1. B1 RbBr, at 4.5 GPa: rSCAN (remark: without LO-TO splitting) highest zone-center phonon 133 cm⁻¹; vs experiment: RbBr (Fm-3m): highest zone-centre phonon = 88 cm⁻¹ (film, far-infrared transmission)
2. MgPtSi in #62: r²SCAN+rVV10 share of sunlight that a flat surface absorbs 43 %, plasmonic quality −ε1/ε2 at 633 nm 0.31, reflectance at 633 nm 61 %, transmittance of daylight through a film 10 nm thick 32 %, contrast of the reflectance between polarisations at 633 nm 13 points